Reported measurements

YbPt3 (Pm-3m, 4 atoms per cell, diffraction) | measured | unit cell volume 66.68 Å³
HgNO3 (P21, 40 atoms per cell, diffraction) | measured | unit cell volume 604.8 Å³
MnCl2 (CdCl2 type, R-3m, hexagonal axes, 9 atoms per cell) | measured | unit cell volume 204.7 Å³
Na2ScCuF7 (Pnma, 44 atoms per cell, diffraction) | measured | unit cell volume 585.7 Å³
KBr (NaCl type, Fm-3m, 8 atoms per cell, 298 K) | measured | unit cell volume 287.6 Å³
H6PdC4Br2N2 (P21/c, Z = 2, 173 K, diffraction) | measured | unit cell volume 443.8 Å³
H6C6Se (Pbcn, 104 atoms per cell, 90 K, diffraction) | measured | unit cell volume 1187 Å³
Ni3Se2 (R32, hexagonal axes, 15 atoms per cell, diffraction) | measured | unit cell volume 228.2 Å³
Li2TeO4 (tetragonal, distorted inverse spinel, P4122, 28 atoms per cell, X-ray diffraction) | measured | unit cell volume 302.9 Å³
K2PtC4I2N4 (P21/c, 26 atoms per cell, diffraction) | measured | unit cell volume 563.7 Å³
LiB3O5 (Pna21, 36 atoms per cell, 273 K, diffraction) | measured | unit cell volume 320.7 Å³
H20PtC6N2O9 (P-1, 76 atoms per cell, 100 K, diffraction) | measured | unit cell volume 637.7 Å³
TiH2 (fcc, Fm-3m, Z = 4, made by self-propagating combustion synthesis, X-ray diffraction) | measured | unit cell volume 87.53 Å³
GaN (wurtzite, P63mc, 4 atoms per cell, single crystal, 5e+19 carriers per cm³, 298 K, platelets grown at high pressure, high free-electron concentration, X-ray diffraction) | measured | unit cell volume 45.68 Å³
Cs2LiScCl6 (R-3m, hexagonal axes, Z = 6, diffraction) | measured | unit cell volume 1659 Å³
Sm3NbS3O4 (Pna21, Z = 4, diffraction) | measured | unit cell volume 728.7 Å³
FeS2 (pyrite, Pa-3, 12 atoms per cell) | measured | unit cell volume 158.8 Å³
PrOF (rhombohedral, R-3m, Z = 6, hexagonal axes) | measured | unit cell volume 274 Å³
Br (Cmce, 8 atoms per cell, 250 K, diffraction) | measured | unit cell volume 271.9 Å³
H6C2SN4 (P-1, Z = 4, 100 K, diffraction) | measured | unit cell volume 566.7 Å³
BaRhO3 (4H, P63/mmc, Z = 4, single crystal, X-ray diffraction) | measured | unit cell volume 275.5 Å³
Pd14Ag2Te9 (lukkulaisvaaraite, I4/m, 50 atoms per cell, powder X-ray diffraction) | measured | unit cell volume 949.1 Å³
Na2S (Fm-3m, 12 atoms per cell, diffraction) | measured | unit cell volume 277.9 Å³
OsB2 (Pmmn, Z = 2) | measured | unit cell volume 54.8 Å³
Rb2NaYF6 (Fm-3m, Z = 4, diffraction) | measured | unit cell volume 703.8 Å³
H20PbC24 (P-421c, Z = 2, 293 K, diffraction) | measured | unit cell volume 959.7 Å³
Cs2Ga2B2O7 (P21/c, Z = 4, 295 K, diffraction) | measured | unit cell volume 844.8 Å³
MgTm2S4 (spinel, Fd-3m, 56 atoms per cell) | measured | unit cell volume 1316 Å³
VTe2 (C2/m, 6 atoms per cell, diffraction) | measured | unit cell volume 146.8 Å³
BaNdInO4 (P21/c, 28 atoms per cell, 293 K, diffraction) | measured | unit cell volume 441.9 Å³
C8H7FO3 (C2, 76 atoms per cell, 122 K, diffraction) | measured | unit cell volume 749.3 Å³
GdP2H9O10 (Pnna, 88 atoms per cell, diffraction) | measured | unit cell volume 830.5 Å³